DFT results

scandium(III) iodate in R-3, No. 148 by r²SCAN+rVV10 => calculated band gap Eg 4.25 eV [measured: Sc(IO3)3 (P63): band gap = 4.52 eV (UV-vis-NIR optical absorption edge)]
zinc-blende beryllium selenide, (111) plane strained biaxially by +2.4% by evGW0@r²SCAN => calculated band gap Eg 4.05 eV [measured: unstrained BeSe (F-43m): band gap = 4.0 eV]
Cs2Rb2OI2 in I4/mmm, No. 139 by HSE => calculated band gap Eg 2.36 eV
Pr5C2Cl9 in P-1 by r²SCAN (remark: 4f levels left out) => calculated band gap Eg 1.80 eV
MgAl2GeO6 in P-3m1, No. 164 by B3PW91 => calculated band gap Eg 1.84 eV
IrIn6 in P4/mmm, No. 123, (110) plane strained biaxially by -3% by r²SCAN+SOC => calculated band gap Eg 0.00 eV
SrCu2F6 in C2/m by HSE => calculated band gap Eg 0.00 eV
PtCu5Zn6 in Immm, No. 71 by r²SCAN => calculated band gap Eg 0.00 eV
KAg2GeF8 in P-1 by r²SCAN => calculated band gap Eg 0.65 eV
RbZnCl3 in Cmc2_1, No. 36 by HSE => calculated band gap Eg 5.85 eV
Y3Rh9Sn3As2 in P-62m, No. 189 by HSE => calculated band gap Eg 0.00 eV
Zn3CdSe4 in Amm2 by HSE => calculated band gap Eg 2.08 eV [measured: Zn3CdSe4 (alloy, F-43m): band gap = 2.46 eV (film, 15 K, photoluminescence)]